hexagonal SrPt<sub>3</sub>Si<sub>2</sub> in P6<sub>3</sub>/mmc was studied in r2SCAN, where its D(E<sub>F</sub>) with spin-orbit interaction equals 0.41 per eV per atom.
Within r2SCAN+rVV10, triclinic C<sub>8</sub>H<sub>14</sub>S<sub>4</sub> in P-1 is found to have a hole mass 10° off [1−10] of 8.7 m_0 and a hole mass 18° off [110] of 13 m_0.
Within r2SCAN, trigonal K<sub>3</sub>Ag<sub>2</sub>PbF<sub>9</sub> in P-3m1 is found to have an Ag 4d partial density of states at the Fermi level per eV per Ag atom of 1.15, a Pb 6s partial density of states at the Fermi level per eV per Pb atom of 0.21, a Pb 6p partial density of states at the Fermi level per eV per Pb atom of 0.026 and a F 2p partial density of states at the Fermi level per eV per F atom of 0.17.
cobalt aluminide (110) on N-terminated tantalum nitride (11−21) (ε-TaN structure) was studied in r2SCAN+rVV10, where its ideal work of separation equals 3.02 J/m2, its min(W<sub>sep</sub>, 2γ_metal) equals 3.02 J/m2, its wetting angle θ equals 83 degrees and its interface spacing equals 1.36 Å.
Within r2SCAN+rVV10, monoclinic Y<sub>6</sub>SbAs<sub>2</sub>Se<sub>3</sub> in C2/m is found to have a DOS at the Fermi level of 0.34 per eV per atom.
tetragonal V<sub>2</sub>WMn in P4/mmm was studied in r2SCAN, where its Néel temperature equals 1610 K, its molecular-field ordering temperature equals 2230 K, its θ<sub>CW</sub> equals -2980 K, its spin wave (SW) bandwidth W<sub>SW</sub> equals 795 meV, its highest magnon speed equals 210 km s⁻¹ and its magnon velocity (minimum) equals 130 km s⁻¹.
Within PBEsol, cubic CaMgAgLa in F-43m is found to have a lattice parameter along the a axis of 7.587 Å, a calculated density of 4.732 g/cm^3 and an average nearest-neighbor distance of 3.285 Å.
Within r2SCAN with HSE06 band edges, interstitial Ge in Ca5Ge3O11 in P-1 (remark: further charges may be stable) is found to have a (4+/2+) charge transition level above the VBM of 1.71 eV, a (4+/2+) charge transition level below the CBM of 3.48 eV, a (2+/0) charge transition level above the VBM of 3.14 eV and a (2+/0) charge transition level below the CBM of 2.05 eV.
Within r2SCAN, a monoclinic MgH<sub>2</sub>Se<sub>2</sub>O<sub>8</sub>(001) slab in P2<sub>1</sub>/c (half a layer of Mg termination above O) is found to have an out-of-plane displacement of outer magnesium atoms (positive away from the slab centre) of -1.23 Å.
Positive charge carriers (holes) in monoclinic Sc<sub>2</sub>(CN<sub>2</sub>)<sub>3</sub> in C2/m was studied in r2SCAN with spin–orbit coupling, where its thermoelectric power at 600 K and a carrier density of 1e+18 cm⁻³ equals 672 μV/K, its thermoelectric power at 600 K and a carrier density of 1e+19 cm⁻³ equals 474 μV/K, its thermoelectric power at 600 K and a carrier density of 1e+20 cm⁻³ equals 278 μV/K and its thermoelectric power at 600 K and a carrier density of 1e+21 cm⁻³ equals 103 μV/K.
Within r2SCAN+rVV10, orthorhombic SiTe<sub>2</sub> in Ibam is found to have a calculated V(∂E<sub>g</sub>^dir/∂V) of 2.39 eV and a bulk modulus (K) of 11.9 GPa.
Within TASK, tetragonal ordered In<sub>0.75</sub>Ga<sub>0.25</sub>As in P-4m2 (+1.5% (110) biaxial strain) is found to have a calculated energy band gap of 0.51 eV. When unstrained In0.75Ga0.25As (alloy, F-43m) is measured, the band gap is 0.57 eV (12 K, band-to-band photoluminescence peak).
Zr3PdPt2In2Al in Amm2 was studied in r2SCAN (remark: metallic, and in good metals electrons carry most of the heat), where its ratio of bulk modulus to shear modulus equals 2.18, its longitudinal sound velocity v<sub>L</sub> equals 4.85 km s⁻¹, its transverse acoustic velocity equals 2.59 km s⁻¹, its average acoustic velocity equals 2.89 km s⁻¹, its Debye characteristic temperature equals 323 K and its theoretical minimum κ<sub>L</sub> equals 0.79 W/mK.
monoclinic Ba<sub>3</sub>SrN<sub>2</sub>F<sub>2</sub> in Cm was studied in r2SCAN, where its elastic constant C<sub>44</sub> equals 29.8 GPa, its elastic constant C<sub>55</sub> equals 16.3 GPa, its elastic constant C<sub>66</sub> equals 23.6 GPa, its elastic constant C<sub>15</sub> equals 1.4 GPa, its elastic constant C<sub>25</sub> equals -1.5 GPa and its elastic constant C<sub>35</sub> equals -6.8 GPa.
trigonal Rh<sub>2</sub>AlSi<sub>2</sub> in P-3m1 was studied in r2SCAN, where its atomic volume equals 14.4 Å^3/atom.
Within r2SCAN, triclinic Ta<sub>6</sub>S in P-1 (600 K) is found to have a frequency ω at which the normalized cumulative κ<sub>L</sub> reaches 50% of 51 cm^-1 and a frequency ω at which the normalized cumulative κ<sub>L</sub> reaches 90% of 134 cm^-1.